Calculations on V2Fe4ZnSi (P4/mmm, no. 123) with r2SCAN yield a bulk modulus K of 160 GPa.
Calculations on SrMnGe (P4/nmm, no. 129) with TASK yield a D(E) averaged from about 0.4 eV below to about 0.4 eV above E_F of 0.472 states/eV per atom, a spin polarisation near the Fermi level of -17.42 % and a maximum site-projected spin moment of 3.875 Bohr magnetons. Measurements on it find an ordered moment of 3.29 μB (for Mn, at a low temperature, by neutron diffraction).
With r2SCAN, we obtain for HfPt6Sb (P4/mmm) a CIE L* of 80, a color coordinate a* of -2, a CIELAB yellow-blue coordinate b* of 0.00 and a C* of 2.
With DD-RSH-CAM, we obtain for a W_Sb center in Li3SbO4 (P2/c, no. 13) an ε(+/0) − E_v of 4.76 eV and an ε(0/-) − E_v of 6.79 eV.